Formula; Symmetry; System; Method; Remark; Result; lab value
Cd0.6875Mg0.3125S/Zn0.375Cd0.125Mg0.5S on GaAs(001); -; -; HSE06 + spin-orbit coupling; -; "barrier height for electrons going from the first layer to the second layer 0.673 eV; barrier height for holes going from the first layer to the second layer 0.200 eV; calculated band gap of the first layer 2.682 eV; calculated band gap of the second layer 3.556 eV"; -
α-trisilicon tetranitride; P31c; point defect C(i), in the growth that favours it most; r2SCAN with HSE06 band edges; -; formation energy (charge -2, Fermi level at VBM) 12.88 eV; -
Ta3NiB7; Cmcm; -; DFT (r2SCAN); -; "ε_1 at 633 nm 1.7; imaginary dielectric function ε_2(633 nm) 26"; -
Hf2Sn; Cmcm; -; DFT (r2SCAN); -; calculated band gap 0.00 eV; -
AlSb; F-43m; -; DFT (r2SCAN); -; "VBM shift per unit temperature at room temperature excluding lattice expansion 0.19 meV/K; zero-point renormalization of the valence band maximum at fixed lattice parameters 27 meV; VB edge energy shift ΔE_v at room temperature excluding lattice expansion 69 meV"; -
KScP2O7; P21/c; -; DFT (r2SCAN); -; atomic volume 14.2 Å^3/atom; volume 14.15 Å³/atom (293 K, diffraction)
Rb5PdPoO2; P4/mmm; -; r2SCAN+rVV10 shifted to the HSE06 gap; -; "calculated optical absorption onset relative to E_g 1.09 eV; E_onset (direct absorption, α = 10/μm) 2.87 eV; optical absorption coefficient for vertical transitions at a wavelength of 589 nm 0.034 per μm; ideal solar cell efficiency for a 0.5 μm thick absorber with direct absorption only 4.0 %"; -
Li2SbAsS4; Imma; -; DFT (r2SCAN); -; "mean Bader effective charge Q_B of Li 0.90 e; mean Bader effective charge Q_B of Sb 1.32 e; mean Bader effective charge Q_B of As 0.94 e; mean Bader effective charge Q_B of S -1.02 e"; -
Zr2Co3Cu; P6_3/mmc; -; DFT (r2SCAN); -; mass per unit volume 8.19 g/cm³; -
Y3BiS2; P-3m1; -; DFT (r2SCAN); metallic, and in good metals electrons carry most of the heat; "bulk-to-shear modulus ratio 1.81; v_l 4.79 km/s; S-wave velocity V_S 2.70 km/s; average elastic wave velocity v_m 3.01 km/s; Debye temperature 309 K; minimum lattice thermal conductivity 0.68 W/m·K"; -
NiAuSb2; P-3m1; -; DFT (r2SCAN); -; electronic density of states N(E_F) with SO coupling 0.41 per eV per atom; -
KRb3Pt2H4; P-4m2; -0.8% uniaxial strain along [100]; r2SCAN+D3(BJ); -; "average ε_∞ 3.224; long-wavelength refractive index n_∞ averaged over polarisation directions 1.796"; -
kyanite (Al2SiO5); P-1; interstitial Si, in the growth that favours it most; r2SCAN with HSE06 band edges; -; formation energy (E_F = E_g/2) 6.25 eV; -
MgTiVB2N2; R3m; -; DFT (r2SCAN); -; compression modulus 234 GPa; -
RbNaOsO4; I-4; -; hybrid DFT (HSE06); -; "calculated direct band gap 2.75 eV; calculated E_g (with SOC) 2.57 eV; calculated smallest direct gap including spin–orbit coupling (SOC) 2.74 eV"; -
LaRhIrSi2; I-4m2; -; DFT (r2SCAN); -; "⟨V_Bader⟩(La) 20.1 Å3; ⟨V_Bader⟩(Rh) 18.4 Å3; ⟨V_Bader⟩(Ir) 22.1 Å3; ⟨V_Bader⟩(Si) 13.8 Å3"; -
CuZnAs2O7; P2_1/c; -; DFT (r2SCAN); -; "bulk-to-shear modulus ratio 2.65; v_l 5.83 km/s; S-wave velocity V_S 2.92 km/s; average elastic wave velocity v_m 3.28 km/s; Debye temperature 425 K; minimum lattice thermal conductivity 1.2 W/m·K"; -
a-(In2O3)0.316(SnO2)0.447(SiO2)0.237; -; -; r2SCAN+rVV10; a learned potential made the glass; "mass density ρ_m 5.979 g/cm³; elastic modulus (E) 105.533 GPa; ⟨CN_cation⟩ 5.423; average distance between bonded atoms 2.053 Å; E_form -1.991 eV/atom"; -
Cs2PCl6; Fm-3m; -; r2SCAN+rVV10; -; heat of formation -1.53 eV/atom; -
MgNiCo2O6; P-1; -; r2SCAN+U; -; "hole effective mass at 13° from [1−10] 3.1 mₑ; hole band mass in a direction inclined at 7° to [001] 3.9 mₑ"; -
ordered In1.5Al0.5Cl3; Cmc2_1; -; r2SCAN+rVV10; -; "5s orbital population per In atom (occupied states) 1.9; occupied In 5s band centre relative to the VBM -2.19 eV; 5p orbital population per In atom (occupied states) 0.8; 3p orbital population per Al atom (occupied states) 1.5; 3p orbital population per Cl atom (occupied states) 5.4; occupied Cl 3p band centre relative to the VBM -3.26 eV"; -
R3m NiS(11-20) on I-42d ZnCN2(110); -; -; r2SCAN+rVV10; -; "shortest film–substrate distance 2.00 Å; interface dipole Δ -0.14 eV"; -
In0.8125Al0.1875As0.875Sb0.125/In0.25Al0.75Sb on In0.25Al0.75Sb(110); -; -; HSE06 + spin-orbit coupling; -; "barrier height for electrons going from the first layer to the second layer 1.49 eV; barrier height for holes going from the first layer to the second layer -0.150 eV; calculated band gap of the first layer 0.0716 eV; calculated band gap of the second layer 1.41 eV"; -
Sr2MgAu4Al3; P-4m2; -; DFT (r2SCAN); -; "absorptive part of the interband relative permittivity at 0.5 eV 111; absorptive part of the interband relative permittivity at 0.75 eV 48; absorptive part of the interband relative permittivity at 1 eV 35; absorptive part of the interband relative permittivity at 1.25 eV 28; absorptive part of the interband relative permittivity at 1.5 eV 27; absorptive part of the interband relative permittivity at 2 eV 14"; -
Cd4Zn12Se15; I-43m; -; DFT (r2SCAN); -; calculated band gap 2.16 eV; -
NbNi4Rh; F-43m; -; DFT (r2SCAN); -; "ε_1 at 633 nm -5.7; imaginary dielectric function ε_2(633 nm) 34"; -
polar orthorhombic hafnium(IV) oxide; Pca2_1; Si(Hf)–La(Hf) complex; hybrid DFT (HSE06); -; "E(-/0) - E_VBM 1.09 eV; E_CBM - E(-/0) 4.99 eV"; -
Ag3UBr2F6; C2/m; -; r2SCAN+U; -; "E_hull 28 meV per atom; mass per unit volume 5.66 g/cm³"; -
CaNiGe2; Immm; -; DFT (r2SCAN); -; "CIELAB lightness L* 74; a* (CIELAB colour) 3; colour coordinate b* 5; C*_ab 5"; -
In2SnI4; C2/m; at 1.5 GPa; DFT (LDA); -; atomic volume 33.8 Å^3/atom; -
Ca2GeO4(100) [Pnma] with a Cu(111) [Fm-3m] overlayer; -; -; r2SCAN+rVV10; this method failed a lab check: work of separation; separation work 0.708 J m⁻²; -
Rb4KNp3O12; I4/mmm; -; r2SCAN+U; -; "electric field gradient V_zz at Rb 3.56 ×10²¹ V/m²; η of the EFG at Rb 0.01; magnitude of the Rb quadrupole coupling constant 11.5 MHz; highest Rb NQR frequency 5.75 MHz; electric field gradient V_zz at K 0.152 ×10²¹ V/m²; η of the EFG at K 0.00"; -